Computed values

spinel magnesium indium sulfide (MgIn2S4) | r²SCAN | volume V at room temperature 22.72 A^3/atom | theoretical density at a temperature of 300 K 3.99 g/cm3 | static bulk modulus B0 72 GPa | bulk modulus of elasticity at 0 K 71 GPa | bulk modulus of elasticity at room temperature 70 GPa | constant-pressure heat capacity at room temperature 160.3 J/(mol K) [observed: volume = 21.80 Å³/atom (diffraction), density = 4.132 g/cm³ (spinel, X-ray density)]
antiperovskite Ca3SnO [No. 221] | r²SCAN | volume V at room temperature 22.71 A^3/atom | theoretical density at a temperature of 300 K 3.73 g/cm3 | static bulk modulus B0 60 GPa | bulk modulus of elasticity at 0 K 59 GPa | bulk modulus of elasticity at room temperature 57 GPa | constant-pressure heat capacity at room temperature 117.5 J/(mol K) [observed: volume = 22.59 Å³/atom (diffraction)]
FeSi-type RuSi [P213] | r²SCAN | volume V at room temperature 13.10 A^3/atom | theoretical density at a temperature of 300 K 8.18 g/cm3 | static bulk modulus B0 222 GPa | bulk modulus of elasticity at 0 K 219 GPa | bulk modulus of elasticity at room temperature 215 GPa | constant-pressure heat capacity at room temperature 43.2 J/(mol K) [observed: density = 8.3 g/cm³ (cubic, T^4)]
Ba3V2O3S4 [No. 173] | r²SCAN | volume V at room temperature 22.71 A^3/atom | theoretical density at a temperature of 300 K 4.21 g/cm3 | static bulk modulus B0 49 GPa | bulk modulus of elasticity at 0 K 48 GPa | bulk modulus of elasticity at room temperature 46 GPa | constant-pressure heat capacity at room temperature 264 J/(mol K) [observed: volume = 22.12 Å³/atom (293 K, diffraction)]